First-principles data

Crystal	Symmetry	Method	Remark	Formation enthalpy [eV/atom]	experiment
NaCa3Nb4N8	R-3m, no. 166	DFT (r2SCAN)	-	-1.28	-
AsF3	R3m, no. 160	r²SCAN+rVV10	-	-2.26	-
Y2Te3	R-3m, no. 166	r²SCAN+rVV10	-	-1.61	-
Sr2Ag2NiO2Se2	I4/mmm	DFT (r2SCAN)	-	-1.50	-
Cs2TlAs	Amm2, no. 38	rSCAN	doubtful: it includes the strain energy of another functional's geometry	-0.39	-
TaNbAl2	P4/mmm	DFT (r2SCAN)	-	-0.31	-
PdS2	C2/c	r²SCAN+rVV10	-	-0.32	PdS2 (Pbca): formation enthalpy -81 kJ/mol (298 K, thermochemical tables)
InSnSb	P63mc, no. 186	OFR2	-	-0.01	-
SrLaMgSbO6	Pc, no. 7	DFT (r2SCAN)	-	-2.86	-
CuScS2	I-42d, no. 122	DFT-PBEsol	-	-1.17	-
CaIr2Zn3	Cmcm	DFT (r2SCAN)	-	-0.39	-
ScMgPt4Si2	Amm2, no. 38	DFT (r2SCAN)	-	-1.00	-
inverse spinel NiGa2O4	P4122, no. 91	r²SCAN+U	-	-1.95	-
Ag3VS4	P-43m	r²SCAN+rVV10	-	-0.41	-
YPo	Fm-3m, no. 225	TM	doubtful: it includes the strain energy of another functional's geometry	-1.00	-
ordered Ta2.5Nb0.5C2	C2/m, no. 12	DFT (r2SCAN)	-	-0.62	-
Ba4Y2Cu6O13	Fmmm, no. 69	DFT (r2SCAN)	-	-2.09	-
Mg14CoMnO16	Pmmm, no. 47	r²SCAN+U	-	-2.86	-
Hf3Cr2Mn7	R-3m	DFT (r2SCAN)	-	-0.03	-
FePtCo2Mn8	Pm, no. 6	DFT (r2SCAN)	doubtful	-0.01	-
C9H16B10N2	P-1, no. 2	r²SCAN+rVV10	-	-0.11	-
PaGe2	Cmmm, no. 65	DFT (r2SCAN)	-	-0.49	-
Ca3Pt2Zn	Pnma, no. 62	DFT (r2SCAN)	-	-0.81	-
MgNi4Sn	F-43m	DFT (r2SCAN)	-	-0.11	-